DFT results

* wurtzite GaP (space group P63mc), +1.5% biaxial strain in the (11-20) plane, other dimensions held: r2SCAN+D3(BJ)-ATM average high-frequency dielectric constant 9.354, static refractive index n(0) averaged over directions 3.058 [lab value: unstrained GaP (F-43m): electronic permittivity = 9.11, refractive index = 3.31]
* ordered Cd0.875Hg0.125S (space group P3m1, No. 156): r2SCAN length of lattice vector a 4.168 Å, length of lattice vector c 27.09 Å, ρ_calc 5.067 g/cc, average nearest-neighbor distance 2.546 Å
* MgGeO3 (space group P21/m, No. 11), P = 1 GPa: HSE06+D3 calculated smallest direct gap 5.378 eV [lab value: MgGeO3 (Pbca) at ambient pressure: optical gap = 5.68 eV (polycrystal, 295 K, diffuse reflectance)]
* Ba2LaUO6 (space group I4/m, No. 87): r2SCAN+U CBM effective mass 3.10 m_0
* BaCoSi (space group P4/nmm): r2SCAN+rVV10 total magnetic moment per atom 0.12 μ_B/atom
* Na2O(110)/Ir(001) interface: r2SCAN+rVV10 with HSE06 band edges electron Schottky barrier 1.07 eV
* IrO2(100)/ZrGeTe4(010) stack: r2SCAN+rVV10 with HSE06 band edges (remark: this method failed a lab check: a barrier's change between two metals on one substrate) electron Schottky barrier 0.57 eV, hole Schottky barrier 0.07 eV
* C8H18Cu3N12O6S2 (space group P-1, No. 2): r2SCAN+rVV10 Bader partial charge averaged over Cu sites 1.18 e, Bader partial charge averaged over C sites 0.31 e, Bader partial charge averaged over O sites -1.26 e, Bader partial charge averaged over N sites -0.20 e, Bader partial charge averaged over H sites 0.08 e, Bader partial charge averaged over S sites 1.26 e
* ScCu3 (space group Pmmn, No. 59): r2SCAN ε2^inter(0.5 eV) 76, ε2^inter(0.75 eV) 37, ε2^inter(1 eV) 26, ε2^inter(1.25 eV) 19, ε2^inter(1.5 eV) 15, ε2^inter(2 eV) 13
* Hf5Fe4Al (space group P4/mmm, No. 123): LDA ΘD (elastic) 296.3 K
* Ta3W4Cr (space group P4/mmm, No. 123): r2SCAN calculated band-gap energy (incl. SOC) 0.00 eV
* Gd3Mn2C6 (space group P63/m): r2SCAN N_5d(EF) of Gd in states/(eV·Gd atom) 0.23, N_4f(EF) of Gd in states/(eV·Gd atom) 0.030, N_3d(EF) of Mn in states/(eV·Mn atom) 0.39, N_2p(EF) of C in states/(eV·C atom) 0.11
* Ca2NiPt2 (space group Immm): r2SCAN mean atoms-in-molecules (AIM) basin volume for Ca 13.5 Å³, mean atoms-in-molecules (AIM) basin volume for Ni 18.4 Å³, mean atoms-in-molecules (AIM) basin volume for Pt 27.1 Å³
* ordered Mg0.5Cd0.5Te (space group I-42d, No. 122), tellurium-on-cadmium antisite defect: r2SCAN+rVV10 with HSE06 band edges (remark: further charges may be stable) unpaired electron number in the q = +2 state 0.00, unpaired electron number in the q = +1 state 1, unpaired electron number in the q = 0 state 0.00, unpaired electron number in the q = -2 state 0.00
* AlGeO3 (space group P-31m, No. 162), sulfur on the oxygen site, under the most favorable growth conditions for the defect: r2SCAN with HSE06 band edges (remark: further charges may be stable) defect formation energy ΔHD,q (q = 0, EF = EV) 1.85 eV
* Pr(SO4)(OH) (space group P21/c), at 300 K: r2SCAN κph 2.3 W/(m·K), isotopically pure κph 2.3 W/(m·K), phonon thermal conductivity κph in grains of size 100 nm 1.9 W/(m·K), lattice thermal diffusivity 1.0 mm²/s, heat capacity at constant volume (Cv) 2.23 MJ/(m³ K)
* La3SbN (space group P4/mbm, No. 127): r2SCAN+rVV10 L* (CIELAB colour) 56, a* value 31, b* value -10, C* 32
* Cs2Te2 (space group Pbam, No. 55): r2SCAN with spin–orbit coupling (remark: The undoped crystal's own electrons and holes change the coefficient by 10 μV/K or more up to 10¹⁸ per cm³ at 900 K, and the second set's often at heavier doping and lower temperature too. Those values hang on the gap, and on giving electrons and holes the same relaxation time. r2SCAN usually makes a gap too narrow. HSE06 gives these bands a gap of 1.74 eV) thermoelectric power of the undoped crystal at 600 K with density-of-states scattering 578 μV/K, thermoelectric power of the undoped crystal at 900 K with density-of-states scattering 296 μV/K
* Nb2NiRuSn2 (space group I-42d, No. 122), hole-type charge carriers: HSE06 with spin–orbit coupling thermoelectric power at 600 K and a carrier density of 1e+18 cm⁻³ 525 μV/K, thermoelectric power at 600 K and a carrier density of 1e+19 cm⁻³ 428 μV/K, thermoelectric power at 600 K and a carrier density of 1e+20 cm⁻³ 266 μV/K, thermoelectric power at 600 K and a carrier density of 1e+21 cm⁻³ 157 μV/K
* Y2SiO4Se (space group Pbcm, No. 57): r2SCAN total (electronic + ionic) dielectric constant 19.0
* C8H2I3NO4Pb (space group P31): r2SCAN+rVV10 conduction-band effective mass parallel to the ab plane 0.80 m_0, effective mass of electrons along the crystallographic c axis 16 m_0
* TiP2S6 (space group R3, No. 146): HSE06 clamped-ion dielectric permittivity ε(∞) 6.64, refractive index 2.58, birefringence δ 0.567, reflectivity below the band gap 0.194, electronic polarizability volume 31.0 Å³ per formula unit
* NiAsO3 (space group P-1): r2SCAN+U ρ_calc 5.07 g/cc, E_compound − E_competing phases 60 meV per atom
* Ca2Au3Sn (space group Fmmm, No. 69): r2SCAN unscreened Drude plasma energy 4.58 eV, minimum unscreened plasma energy over polarizations 3.86 eV, lowest plasmon excitation energy 2.10 eV, width of the transparency window above the plasmon 0.00 eV, plasmonic quality factor −ε1/ε2 at 633 nm 1.2, fraction of incident sunlight absorbed by an opaque specimen 34 %
* AuScSnS3 (space group Cmcm, No. 63), temp. 300 K: r2SCAN κ-weighted median phonon group velocity for transport along the least conductive direction 1.3 km/s, median relaxation time τ of the heat carriers in the most thermally resistive direction 43 ps
* NaLiCu2S2 (space group Imm2, No. 44): optB88-vdW volume per atom 17.1 Å^3/atom
* PbP7 (space group P21/c): r2SCAN Bader partial charge averaged over Pb sites 0.84 e, Bader partial charge averaged over P sites -0.12 e
* Co2GaGe (space group Fm-3m), (110) surface, 4.0 Å film: r2SCAN calculated energy band gap 0.00 eV
* Sr2InGaSe5 (space group Cmc21): r2SCAN+rVV10 shifted to the HSE06 gap calculated offset of the absorption onset above the band gap 0.20 eV, threshold energy for direct absorption of 10 per micrometer 2.92 eV, α_dir(589 nm) 0.28 per μm, η_max of an ideal 0.5 μm thick solar cell (direct transitions only) 17.3 %
* NaBiF6 (space group R-3): PBEsol lowest ω_opt(Γ) (< 0 if imaginary) 72.31 1/cm
* Tl2TeAt4 (space group I4/mmm, No. 139): HSE06 calculated smallest direct band-gap energy Eg,dir 1.70 eV, calculated band-gap energy (incl. SOC) 0.98 eV, calculated Eg^dir (with SOC) 0.98 eV
* FeAsP (space group P2/m, No. 10): SevenNet-l3i5 (machine-learned potential) (remark: without LO-TO splitting) ω_max(Γ) 400 1/cm